Computed values

Al6N2P3Sb (Pm)
functional: DFT (PBEsol)
volume: 17.3 Å³ per atom

Si3C (R-3m)
functional: HSE06 hybrid DFT
volume: 14.7 Å³ per atom

Sc3Ni8Rh (R3m)
functional: r2SCAN meta-GGA
volume: 13.0 Å³ per atom

RhCu5 (P2/m)
functional: r2SCAN meta-GGA
volume: 11.9 Å³ per atom

C13H19NO (Cc)
functional: r2SCAN+rVV10
volume: 8.1 Å³ per atom

SrH2Cl2 (C2/m)
functional: r2SCAN+rVV10
volume: 23.4 Å³ per atom

D022 VNi3 (I4/mmm)
functional: DFT (PBEsol)
volume: 10.8 Å³ per atom
expt.: volume 11.31 Å³/atom (diffraction)

GaSiS (R-3m)
functional: r2SCAN+D4
volume: 21.3 Å³ per atom